First-principles data

When MnCrB4 in No. 191 is calculated with r2SCAN, the V/N is 7.9 Å³/atom.

We ran r2SCAN-L on wurtz-kesterite ZnAg2SiS4 and found that its V/N is 21.0 Å³/atom.

When yttrium monocarbide (YC) in No. 12 is calculated with r2SCAN+rVV10, the V/N is 17.9 Å³/atom.

When GeSiO4 in No. 65 is calculated with WC, the V/N is 8.7 Å³/atom.

When PdSi in Pm-3m is calculated with PBEsol, the V/N is 13.9 Å³/atom. Measurements on PdSi (Pnma) find a volume of 14.51 Å³/atom (diffraction).

When Gd2GeO5 in No. 14 is calculated with r2SCAN, the V/N is 13.7 Å³/atom.

When Au4Zr in No. 87 (biaxially strained by +1% in the (001) plane) is calculated with EAM (force field), the V/N is 18.8 Å³/atom.

We ran MACE-MPA-0 (machine-learned potential) on Au6TaSb in No. 123 and found that its V/N is 19.0 Å³/atom.

We ran HSE06 on Ga2GeSe in No. 122 and found that its V/N is 24.0 Å³/atom.

When BeLi2GeO4 in No. 82 is calculated with r2SCAN, the V/N is 9.3 Å³/atom.

When V5Ba5O14 in No. 164 (biaxially strained by +0.5% in the (0001) plane) is calculated with PBEsol (remark: doubtful), the V/N is 14.2 Å³/atom.

We ran rVV10 on manganese germanium phosphide (MnGeP2) in No. 122 and found that its V/N is 20.6 Å³/atom.

We ran PBEsol on PdIrCa2N2 in No. 47 and found that its V/N is 16.3 Å³/atom.

When InZnPt6 in No. 225 is calculated with r2SCAN, the V/N is 15.5 Å³/atom.

When Au3NiLa3 in No. 148 is calculated with r2SCAN+rVV10, the V/N is 24.1 Å³/atom.

We ran LDA on Sn2SiGeO8 in No. 119 and found that its V/N is 11.0 Å³/atom.

We ran r2SCAN on NaFeO6Cl in P312 and found that its V/N is 10.8 Å³/atom.

We ran r2SCAN on a substitutionally disordered alloy of YNb0.9Ta0.1O4 in No. 15 and found that its V/N is 12.3 Å³/atom.

We ran r2SCAN on ScYCSe in No. 187 and found that its V/N is 18.3 Å³/atom.

We ran PBEsol on Hg2Be4Se3Te3 in P3m1 and found that its V/N is 23.2 Å³/atom.

We ran r2SCAN+U on lanthanum manganese oxide (LaMnO3) in No. 15 and found that its V/N is 12.1 Å³/atom. When LaMnO3 (Pnma) is measured, the volume is 12.14 Å³/atom (diffraction).

We ran r2SCAN on Sc3InY2O6 in No. 12 and found that its V/N is 16.2 Å³/atom.

When orpiment (arsenious sulfide) is calculated with HSE06, the V/N is 28.9 Å³/atom. When As2S3 (P21/c) is measured, the volume is 23.38 Å³/atom (diffraction).

When SbN9 in No. 148 (at p = 8 GPa) is calculated with rVV10, the V/N is 11.8 Å³/atom.

We ran vdW-DF-C09 on SnHgS2 in No. 166 and found that its V/N is 22.3 Å³/atom.

When Zr2OsPtBi2 in I-42d is calculated with r2SCAN, the V/N is 22.6 Å³/atom.

We ran r2SCAN on MoZnN2 in No. 160 and found that its V/N is 10.4 Å³/atom.

We ran r2SCAN+rVV10 on SnSiF in No. 2 and found that its V/N is 20.7 Å³/atom.

When ZrGaF5 in No. 15 is calculated with r2SCAN, the V/N is 17.6 Å³/atom.

We ran PBEsol on Au3CsS2 in No. 164 and found that its V/N is 28.6 Å³/atom. Measurements on Au3CsS2 (P-3m1) find a volume of 28.11 Å³/atom (diffraction).

We ran MACE-MPA-0 (machine-learned potential) on Pd9Fe2Hf in No. 164 (remark: not the ground state) and found that its V/N is 15.4 Å³/atom.

When Mg4Se3O in No. 221 is calculated with LDA, the V/N is 17.4 Å³/atom.